Q: What does r²SCAN+D3(BJ) give for MoLa₆O₁₂ (R3̄) (+1.5% (101̄0) biaxial strain, out-of-plane dimension fixed)?
A: The theoretical band-gap energy is 2.8 eV.

Task: estimate the LDA result for AlScCd₄O₇ (P6₃/mmc) (remark: doubtful: the gap is so narrow that the bands may be inverted).
Answer: electron effective mass 0.17 m_e

Q: What does r²SCANh, of the electrons alone, at long wavelengths give for BaSr4O5 (C2/m)?
A: The birefringence Δn is 0.003 and the index of refraction (n) is 1.863.

Task: estimate the r2SCAN result for HfSbS (C2/m).
Answer: volume per atom 24 Å^3/atom

Task: estimate the r²SCAN+rVV10 result for AgCa₅Cl₁₂ (C2/m).
Answer: number of 4d electrons per silver atom in filled states 9.5, normalized first moment of the occupied Ag 4d projected density of states about the VBM -2.93 eV, number of 3p electrons per chlorine atom in filled states 5.7 and normalized first moment of the occupied Cl 3p projected density of states about the VBM -1.86 eV

Task: estimate the r2SCAN result for columbite-type zinc metavanadate.
Answer: static relative permittivity 27
As measured, ZnV2O6 (C2/m) has a static permittivity of 14.6 (polycrystal, microwave dielectric measurement).

Q: What does r2SCAN give for Cu₂Sr₃O₇ (I4/mmm)?
A: The interband part of Im ε(ω) at a photon energy of 3 eV is 4.9 and the interband part of Im ε(ω) at a photon energy of 5 eV is 0.36.

Task: estimate the r2SCAN result for ordered Mg₀.₅Zn₀.₅Cu₂ (F4̄3m).
Answer: real part ε_1 of the complex permittivity for 633 nm light -16 and imaginary permittivity ε″ at 633 nm 7.5

Q: What does r2SCAN give for Zn₅Ag₂Cu (I4/mmm)?
A: The number of 3d electrons per copper atom in filled states is 9.8, the centre of gravity of the occupied Cu 3d states with respect to the Fermi energy is -3.52 eV, the number of 4d electrons per silver atom in filled states is 9.9, the centre of gravity of the occupied Ag 4d states with respect to the Fermi energy is -5.49 eV, the number of 3d electrons per zinc atom in filled states is 10 and the centre of gravity of the occupied Zn 3d states with respect to the Fermi energy is -7.94 eV.

Q: What does r2SCAN give for LaAg2In2 (I4/mmm)?
A: The La-5d N(E_F) per eV per La atom is 1.02, the La-4f N(E_F) per eV per La atom is 0.11, the Ag-4d N(E_F) per eV per Ag atom is 0.063, the In-5s N(E_F) per eV per In atom is 0.044 and the In-5p N(E_F) per eV per In atom is 0.49.

Task: estimate the r2SCAN result for WC-type molybdenum monocarbide (spin-orbit: if heavy).
Answer: electrical resistivity of a square nanowire 8 nm wide at room temperature (r2SCAN, with any SOC correction) 22.3 uOhm cm

Q: What does r²SCAN+rVV10 with HSE06 band edges give for the hexagonal ZnO(112̄0)/hexagonal perovskite Ba₅Nb₄O₁₅(0001) heterojunction?
A: The valence band offset (ZnO relative to Ba₅Nb₄O₁₅) is 0.973 eV and the conduction band offset (ZnO relative to Ba₅Nb₄O₁₅) is -0.606 eV.

Task: estimate the r²SCAN+rVV10 result for the (011) facet of silicon dibromide dichloride (SiBr₂Cl₂) (P2₁/c).
Answer: surface ionization potential (IP) 7.5 eV

Q: What does r2SCAN give for ZnRuNiZr (Pmmm)?
A: The number of 4d electrons per zirconium atom in filled states is 3.2, the centre of gravity of the occupied Zr 4d states with respect to the Fermi energy is -3.12 eV, the number of 3d electrons per nickel atom in filled states is 8.9, the centre of gravity of the occupied Ni 3d states with respect to the Fermi energy is -2.17 eV, the number of 4d electrons per ruthenium atom in filled states is 7.6 and the centre of gravity of the occupied Ru 4d states with respect to the Fermi energy is -2.53 eV.

Q: What does r²SCAN+rVV10 give for chromium silicon tritelluride (CrSiTe₃) (R3̄)?
A: The C15 is -4.5 GPa.

Task: estimate the r²SCAN with HSE06 band edges result for Cu_{Ag} in Al₂CuAgS₄ (I4̄2m) (optimal growth conditions for forming the defect).
Answer: formation energy E_f of the defect with charge 0 for a Fermi level at the top of the valence band -0.09 eV, formation energy E_f of the defect with charge -1 for a Fermi level at the top of the valence band 3.22 eV and formation energy E_f of the defect with charge -2 for a Fermi level at the top of the valence band 5.99 eV

Q: What does r²SCAN+rVV10 give for InSe(0001) [P6₃/mmc] covered by hexagonal HfB₂(0001)?
A: The shortest interatomic distance across the interface is 2.57 Å and the dipole potential step across the interface is -0.21 eV.

Task: estimate the r2SCAN result for Zr5Si4O2S4 (I4mm).
Answer: ρ 5.02 g/cm3, energy relative to competing phases 83 meV per atom, cohesive energy of the solid 6.06 eV per atom and Fermi-level density of states 0.18 per eV per atom

Task: estimate the r²SCAN+rVV10 result for magnesium indium selenide (MgIn₂Se₄) (P4̄2m).
Answer: C11 52.8 GPa, C12 36.1 GPa, C13 28.0 GPa, C33 45.9 GPa, C44 24.5 GPa and C66 31.4 GPa

Q: What does r2SCAN give for Cu₂Na₂PoO₆ (C2/m)?
A: The magnetization M is 0.0 μB per atom.

Q: What does r2SCAN give for Ba5SrTe2Se4 (C2/m)?
A: The frequency of the lowest Γ-point optical mode (negative values denote imaginary frequencies) is 50.16 1/cm.

Q: What does r2SCAN give for ordered Pd₈Sb₀.₅P₂.₅ (P1̄)?
A: The bare plasma frequency ω_pl is 2.44 eV, the √⟨v_F²⟩ is 2.94 ×10⁵ m/s, the resistivity–mean free path product (ρλ) is 26.3 ×10⁻¹⁶ Ω m², the ω_p,min is 2.22 eV, the maximum plasma energy ħω_p is 2.57 eV and the electrical resistivity times electron mean free path (ρ·λ) for transport along the best axis is 23.6 ×10⁻¹⁶ Ω m².

Q: What does PBEsol give for L12 Pd₃Ti ((001) plane strained biaxially by -1%)?
A: The electronic density of states near the Fermi level (within about 0.2 eV) is 0.535 states/eV per atom, the mean Fermi velocity ⟨v_F⟩ is 2.121 10⁵ m/s, the total energy per atom referenced to zero strain is 2.706 meV per atom and the average in-plane stress (σ_xx + σ_yy)/2 (tensile > 0) is -3.120 GPa.

Task: estimate the r²SCAN+U result for RuCuCa₂O₆ (C2).
Answer: bare plasma frequency ω_pl 0.38 eV, √⟨v_F²⟩ 1.02 ×10⁵ m/s, resistivity–mean free path product (ρλ) 380 ×10⁻¹⁶ Ω m², ω_p,min 0.28 eV, maximum plasma energy ħω_p 0.45 eV and electrical resistivity times electron mean free path (ρ·λ) for transport along the best axis 284 ×10⁻¹⁶ Ω m²

Task: estimate the HSE06 result for ZnCu₂Ca₂O₂S₂ (I4/mmm) ((100) plane strained biaxially by -1.5%).
Answer: theoretical direct band gap 2.616 eV

Task: estimate the r²SCAN+U shifted to the HSE06 gap result for PdNiLi₄O₆ (C2).
Answer: zero-frequency electronic refractive index 2.49, ε_inf 6.20, refractive index at 589 nm 2.69, birefringence Δn at long wavelengths 0.209, birefringence value (Δn) at λ = 589 nm 0.258 and Abbe value 8.5

Task: estimate the r²SCAN+rVV10 result for C₁₁H₁₂Cl₂ (P1̄).
Answer: C45 0.8 GPa, C46 -0.6 GPa and C56 -0.5 GPa

Task: estimate the r²SCAN and HSE06 result for Pt₂MnO₆ (P3̄1m).
Answer: ε_inf 10.1, ε_ionic 10.4, index of refraction (n) 3.17, birefringence Δn 0.040, below-gap reflectance 0.271 and electronic part of the polarisability (α_el) 16.3 Å³ per formula unit

Task: estimate the r²SCAN+rVV10 result for Fr₃Cl₂F (P3̄m1).
Answer: avg. Bader charge (Fr) 0.87 e, avg. Bader charge (Cl) -0.86 e and avg. Bader charge (F) -0.90 e

Task: estimate the PBEsol result for VNbN₂ (Imm2).
Answer: electronic density of states near the Fermi level (within about 0.4 eV) 0.217 states/eV per atom

Task: estimate the BEEF-vdW result for CaPdF5 (Immm).
Answer: theoretical band-gap energy 0.0 eV

Task: estimate the r2SCAN result for Pt₆PdIr (P4/mmm).
Answer: E_f 0.0 eV per atom